First-principles data

Task: estimate the HSE06 result for Ba3Dy4O9 [R32] (remark: 4f levels left out).
Answer: calculated least direct gap 4.78 eV

Task: estimate the r2SCAN+rVV10 result for Pm3Ca2S4 [P-3m1].
Answer: density 4.70 g/cm³, energy above competing phases 67 meV/atom and states at Fermi level 0.51 per eV per atom

Q: What does revPBE give for ZnTe?
A: The calculated band gap is 1.4 eV.
As measured, it has a band gap of 2.26 eV (cubic, 300 K).

Task: estimate the optB88-vdW result for Pd3LaSe4 [Pm-3n] (ε_biax = +1.5% in the (110) plane).
Answer: calculated band gap 0.0 eV

Task: estimate the r2SCAN+rVV10 result for Hg13Mn3S4 [C2/m].
Answer: largest atomic moment 4.19 μB, magnetisation 0.00 T, size of the spin polarisation at Fermi level 0.0 % and lead of parallel spins over the best other order -21 meV per magnetic atom

Q: What does r2SCAN+rVV10 give for Zr2MgN [Cmcm]?
A: The net moment is 0.0 μB/atom.

Q: What does r2SCAN+SOC give for MoTaN2 [P-6m2] (remark: doubtful: it includes the strain energy of another functional's geometry)?
A: The energy of formation is -0.8 eV/atom.

Task: estimate the PBEsol+DMFT at 600 K result for Co2(OH)3Br [R-3m].
Answer: magnetic ions' share of the states at the poorer edge of the gap by DMFT, taken as 0 if there is no gap or a wide band sets it 85 % and mean lasting moment of the Co atoms by DMFT 2.9 μB

Task: estimate the r2SCAN+rVV10 result for Bi2Ti2CsN [P4/mmm].
Answer: density 7.10 g/cm³, energy above competing phases 176 meV/atom, cohesive energy 4.23 eV/atom and states at Fermi level 0.39 per eV per atom

Q: What does PET-MAD-S 1.6 (machine-learned potential) give for GaB2P3 [P3m1]?
A: The lowest optical phonon at the zone centre (negative if imaginary) is 113.0 cm⁻¹.

Q: What does r2SCAN+rVV10 give for K2O [Pnma]?
A: The density is 2.71 g/cm³, the energy above competing phases is 18 meV/atom and the cohesive energy is 2.76 eV/atom.
Experiment gives K2O (Fm-3m) a cohesive energy of 185 kcal/mol, or 2.67 eV per atom (298 K). Experiment gives K2O (cubic, Fm-3m) a density of 2.32 g/cm³ (298 K).

Q: What does r2SCAN give for AgSrO2 [P3_112]?
A: The energy of formation is -1.5 eV/atom.

Q: What does PBEsol give for neutral tin on the phosphorus site in SnGePAs [Cm] (36-atom supercell)?
A: The density of states within about 0.4 eV of the Fermi level is 0.304 states/eV per atom.

Task: estimate the r2SCAN result for Ru2Tc4Ca3Si6 [I4/mmm].
Answer: volume 17 Å³/atom

Task: estimate the GW (G0W0@PBE) result for Ga2AlN3 [I-4m2] (on the lattice of In2AlN3).
Answer: calculated band gap 1.9 eV
When Ga2AlN3 (alloy, P63mc) is measured, the band gap is 4.09 eV (film, photoluminescence peak).

Q: What does r2SCAN give for ZrCl3 [P6_3/mcm] (wavelength: 633, thickness: 10)?
A: The least plasma energy over polarisations is 0.05 eV, the width of the clear window above the lowest plasmon is 2.43 eV, the reflectance at 633 nm is 36 %, the plasmonic quality −ε1/ε2 at 633 nm is 0.00, the lightness L* is 59 and the redness a* is 6.

Q: What does PET-OMat-S (machine-learned potential) give for MgZn2S3 [I-4m2]?
A: The volume is 21 Å³/atom.

Q: What does PET-OMAD-S (machine-learned potential) give for Na4HCl3 [Pm-3m]?
A: The energy of formation is -1.4 eV/atom.

Task: estimate the r2SCAN result for ScB3N4 [P-43m].
Answer: volume 8 Å³/atom

Task: estimate the PBEsol result for hcp Cd [P63/mmc] (at 1 GPa).
Answer: volume 21 Å³/atom
In the lab, Cd (P63/mmc) at ambient pressure shows a volume of 21.59 Å³/atom (diffraction).

Q: What does r2SCAN give for Cs3CuTiS4 [C2] (temperature: 300)?
A: The share of the heat-carrying phonons' scattering that is by four-phonon collisions at 300 K by the Boltzmann equation in r2SCAN is 20 % and the free path beyond which half of the heat is carried at 300 K by the Boltzmann equation in r2SCAN is 4.5 nm.

Q: What does r2SCAN+rVV10 give for VO2F [Cc] (spin-unpolarized)?
A: The volume is 12 Å³/atom.

Q: What does rev-vdW-DF2 give for AuCN [P6mm]?
A: The energy of formation is 0.4 eV/atom.

Q: What does HSE06 give for MoBeZn2N4 [Pmn2_1]?
A: The net moment is 0.0 μB/atom.